Simulation summary

| compound | space group | case | theory | remark | result | lab value |
|---|---|---|---|---|---|---|
| hexagonal Zr₃CoAl₃Sn₂ | P-62m | - | r²SCAN | - | average volume per atom 18.9 Å³/atom | - |
| triclinic ZrCl₂ | P-1 | - | r2SCAN+rVV10 | - | energy separation to the next valence band of the same spin 0.02 eV | - |
| hexagonal Mg₂NiAl | P6₃/mmc | +0.75% uniaxial strain along [1-100] | EAM (force field) | - | E_strain 0.097 meV atom⁻¹; σ_uniaxial (tensile > 0) 0.216 GPa | - |
| tetragonal Ga₂Al₄Sb₃As₃ | I-42d | compare: mixture | BEEF-vdW against the same mixture relaxed again | - | formation energy from competing phases (BEEF-vdW) 45 meV atom⁻¹ | - |
| SrF₂(111) grown on KHoS₂(0001) | - | - | r2SCAN+rVV10 with HSE06 band edges | 4f levels left out | valence band lineup (SrF₂ measured from KHoS₂) -6.31 eV; conduction band lineup (SrF₂ measured from KHoS₂) -0.415 eV | - |
| tetragonal EuRu₂GeAs | I4mm | - | r²SCAN | - | lightness in the CIE L*a*b* color space 72; color coordinate a* 0.00; CIE b* 1; colour coordinate C* (CIELAB) 1 | - |
| HfSeS | P3m1 | - | r2SCAN+rVV10 | - | rms atomic displacement of hafnium per Cartesian direction at 0 K 0.034 Å; rms atomic displacement of selenium per Cartesian direction at 0 K 0.040 Å; rms atomic displacement of sulfur per Cartesian direction at 0 K 0.049 Å | - |
| half-Heusler YNiSb | - | - | HSE06 + SOC | - | thermopower of the undoped material at 300 K assuming DOS-proportional scattering 603 μV K⁻¹; thermopower of the undoped material at 600 K assuming DOS-proportional scattering 303 μV K⁻¹; thermopower of the undoped material at 900 K assuming DOS-proportional scattering 200 μV K⁻¹ | - |
| orthorhombic ZnAs₂ | Pna2₁ | - | r²SCAN | without LO-TO splitting | ω_max(Γ) 271 cm^-1 | - |
| PuRh2 | Fd-3m | - | GGA-PBEsol | - | magnetic moment per atom 1.57 Bohr magnetons per atom | - |
| D-type Tm₂S₃ | - | - | r²SCAN | - | number of electrons in occupied 5d states per Tm atom 1.8; number of electrons in occupied 3p states per S atom 4.7; VBM-referenced center of mass of the occupied S 3p partial DOS -2.27 eV | - |
| La2Ir4ZnSi3 | P-4m2 | - | r²SCAN | - | magnitude of C_Q(Zn) 5.12 MHz; highest nuclear quadrupole resonance frequency of zinc 1.54 MHz | - |
| triclinic FeSi₄As₄ | P1 | - | r²SCAN | - | m_e* 0.61 m₀ | - |
| tetragonal CaMgZn₂Al | I-4m2 | - | GGA-PBEsol | - | resistivity ρ at 300 K 10.3 μΩ·cm | - |
| tetragonal Sr₂Ir₃PtSn₄ | P-4m2 | - | r²SCAN | - | NN Ir–Sn separation 2.63 Å; NN Pt–Sn separation 2.67 Å; NN Sr–Sn separation 3.46 Å | - |
| Fm-3m Pd(111) on R-3m RbErS2(10-14) | - | - | r2SCAN+rVV10 with HSE06 band edges | this method failed a lab check: a barrier's change between two metals on one substrate; 4f levels left out | Schottky barrier Φ_n 1.28 eV; Schottky barrier Φ_p 1.88 eV | - |
| Sr6ON2F3 | C2/m | - | r²SCAN | - | volume scaling exponent of the magnetic moment -0.05; bulk modulus 55.0 GPa | - |
| monoclinic ordered Mg₀.₂Hg₀.₂Zn₀.₆S₀.₆Te₀.₄ | Cm | - | r²SCAN | - | lowest optical-branch frequency at the BZ center (negative for an imaginary mode) 26.89 cm^-1 | - |
| tetragonal MnFeCo₆ | P4/mmm | - | r²SCAN | - | average volume per atom 11.3 Å³/atom | - |
| orthorhombic Ca₃Pd₄Al₄ | Immm | - | r²SCAN | - | G 31.8 GPa; E-modulus 84.9 GPa; Poisson's ratio 0.33; density ρ 5.09 g cm⁻³; bulk modulus 85.0 GPa; universal anisotropy index A^U 0.86 | - |
| scheelite-type AgTcO₄(1 0 1) surface | - | outermost layer Ag, subsurface O, from the bulk band edges | HSE | - | surface ionization potential 7.54 eV | - |
| tetragonal AgCu₂GeSe₄ | I-42m | - | r²SCAN | - | average volume per atom 22.5 Å³/atom | - |
| Au8Ge | I4/mmm | - | r²SCAN | - | C11 148 GPa; C12 132 GPa; C13 137 GPa; C33 148 GPa; C44 17.7 GPa; C66 6.8 GPa | - |
| orthorhombic LaNiIn₂Si | Imm2 | on the lattice of LaPdIn2Si | r²SCAN | without LO-TO splitting | ω_max(Γ) 297 cm^-1 | - |
| monoclinic SiTeS | P2₁/c | - | r²SCAN | - | high-frequency dielectric constant ε_∞ 5.71 | - |
| rhombohedral AgScTe₂ | R3m | - | r2SCAN+rVV10 | - | G 15.0 GPa; E-modulus 41.1 GPa; Poisson's ratio 0.37; density ρ 5.89 g cm⁻³; bulk modulus 52.5 GPa; universal anisotropy index A^U 1.4 | - |
| cubic Rh₂CoGa | Fm-3m | - | r²SCAN | - | average Bader volume per Rh atom 15.8 Å³; average Bader volume per Co atom 10.2 Å³; average Bader volume per Ga atom 10.7 Å³ | - |
| tetragonal Cd₂OSe | I-42d | - | r²SCAN | - | bulk modulus B 75 GPa | - |
| AgSe6Br2 | P-1 | - | r2SCAN+rVV10 | - | main component V_zz of the EFG tensor at Ag 1.75 ×10²¹ V/m²; EFG asymmetry parameter η at the Ag site 0.88; main component V_zz of the EFG tensor at Br 21.7 ×10²¹ V/m²; EFG asymmetry parameter η at the Br site 0.25; magnitude of C_Q(Br) 162 MHz; highest nuclear quadrupole resonance frequency of bromine 81.7 MHz | - |
| monoclinic CsSm(CO₃)₂ | C2/c | nitrogen at the oxygen position (N_O), site 8f at 0.09 0.38 0.1 | r2SCAN with HSE06 band edges | - | ZPL of the conduction-band-to-defect transition (initial charge state 0) 3.31 eV; reorganization energy for electron capture by the q = 0 defect 1.47 eV; mean phonon energy of the q → q − 1 electron-capture transition with q = 0 78 meV; photoluminescence peak energy for radiative recombination of a conduction-band electron with the defect in charge state 0 1.84 eV; photoluminescence linewidth at 300 K for recombination of a conduction-band electron with the defect in charge state 0 0.84 eV | - |
| MnTa₂F₁₂ | - | neutral fluorine vacancy (V_F) (site 6 of 6) in a sheet, 30-atom cell | optB88-vdW | - | ionization potential 5.41 eV | - |
| delafossite ScCuO2 | R-3m | +1.5% biaxial strain in the (11-20) plane | rigid-ion Morse (force field) | - | average volume per atom 13.0 Å³/atom | unstrained ScCuO2 (R-3m): volume = 12.75 Å³/atom (diffraction) |